formula & space group & method & formation energy [eV per atom] & measured \\
\hline
ordered Rb$_{0.5}$Na$_{0.5}$SnP & P$\bar{6}$m2 & optB88-vdW & -0.4 & - \\
GaBP$_{2}$ & P3m1 & DFT-PBEsol & -0.2 & - \\
ordered Zr$_{0.5}$Ti$_{0.5}$O$_{2}$ & P2/c & DFT-r2SCAN & -3.5 & ZrTiO4 (alloy, Pbcn): formation enthalpy -2024 kJ/mol (298.15 K, oxide-melt solution calorimetry) \\
rhombohedral copper scandium oxide & - & r2SCAN+rVV10 & -2.6 & - \\
NpIr$_{2}$Si$_{2}$ & P4/nmm & DFT-r2SCAN & -1.0 & - \\
LiAgSb$_{2}$O$_{6}$ & R32 & DFT-PBEsol & -1.4 & - \\
Pa$_{3}$Co$_{3}$Sb$_{4}$ & I$\bar{4}$3d & DFT-r2SCAN & -0.7 & - \\
hexagonal zinc indium sulfide & P3m1 & r2SCAN+rVV10 & -0.8 & - \\